Computed values

[PET-OMAD-S (machine-learned potential)] Ga3NPAs (No. 156): volume = 18 Å³ per atom
[r2SCAN] antiperovskite Ti3InC: volume = 15 Å³ per atom
[r2SCAN] osbornite (TiN): volume = 9 Å³ per atom; vs experimental value: volume 9.49 Å³/atom (diffraction)
[GFN1-xTB (tight binding)] ordered Ge0.5Si0.5C (No. 160), (11-20)-plane biaxial strain: -1.2%: volume = 12 Å³ per atom
[r2SCAN] NaMgVO4 (No. 63): volume = 12 Å³ per atom
[r2SCAN] Sr5TlGe2 (No. 140): volume = 35 Å³ per atom
[PBE] CsCaYCl6 (No. 149): volume = 38 Å³ per atom
[PBEsol] SiO2 (No. 141): volume = 9 Å³ per atom; vs experimental value: SiO2 (P3221): volume 12.57 Å³/atom (diffraction)
[r²SCAN+U] Rh2UO6 (No. 162): volume = 12 Å³ per atom
[LDA] cubic Li3Sb, (001)-plane biaxial strain: +0.8%: volume = 17 Å³ per atom; vs experimental value: unstrained Li3Sb (Fm-3m): volume 17.75 Å³/atom (diffraction)
[r2SCAN] Ti3Ni3Sb4 (No. 220): volume = 17 Å³ per atom
[PBE] rock salt KI: volume = 46 Å³ per atom; vs experimental value: volume 43.78 Å³/atom (diffraction)
[PET-OMat-S (machine-learned potential)] rock-salt PbTe (Fm-3m), +2.25% biaxial strain in the (001) plane: volume = 37 Å³ per atom; vs experimental value: unstrained PbTe (Fm-3m): volume 33.73 Å³/atom (diffraction)
[r2SCAN] Lu(BF4)F2 (No. 82): volume = 13 Å³ per atom
[r2SCAN] Li5BeGeSi (No. 187): volume = 15 Å³ per atom
[PBE+D3] 2H-SnS2, (0001)-plane biaxial strain: -1.6%: volume = 23 Å³ per atom
[r²SCAN+rVV10] Hg2AsF3 (R-3m): volume = 23 Å³ per atom
[r2SCAN] ZnBeSi2O6 (No. 5): volume = 12 Å³ per atom
[r²SCAN+U] FeAlTiO5 (Cmc21): volume = 11 Å³ per atom
[PBEsol] Sr2PI (No. 166): volume = 33 Å³ per atom
[LDA] Pd2BC2 (No. 139): volume = 10 Å³ per atom
[GFN1-xTB (tight binding)] graphite (C) (No. 194): volume = 9 Å³ per atom; vs experimental value: volume 8.82 Å³/atom (diffraction)
[r²SCAN+rVV10] Pb2In2Te3 (No. 166): volume = 33 Å³ per atom
[r2SCAN] TlSnI3 (No. 161): volume = 46 Å³ per atom
[PBEsol+D3(BJ)] coloradoite (HgTe), at p = 2 GPa: volume = 32 Å³ per atom; vs experimental value: HgTe (F-43m) at ambient pressure: volume 33.85 Å³/atom (diffraction)
[PBE] Y2Mg2Ru (No. 139): volume = 24 Å³ per atom
[r2SCAN] K2Ag3BH4 (No. 156): volume = 19 Å³ per atom
[CHGNet 0.3.0 (machine-learned potential)] hcp Sr: volume = 55 Å³ per atom; vs experimental value: Sr (Fm-3m): volume 56.32 Å³/atom (diffraction)
[r2SCAN] Lu2Mg3Sn3 (P4/mmm): volume = 26 Å³ per atom
[PBEsol] 1T-PdTe2: volume = 24 Å³ per atom; vs experimental value: volume 23.90 Å³/atom (113 K, diffraction)
[r2SCAN] YPt4In4 (No. 194): volume = 20 Å³ per atom
[r²SCAN+rVV10] Mg7Bi5 (R3m): volume = 29 Å³ per atom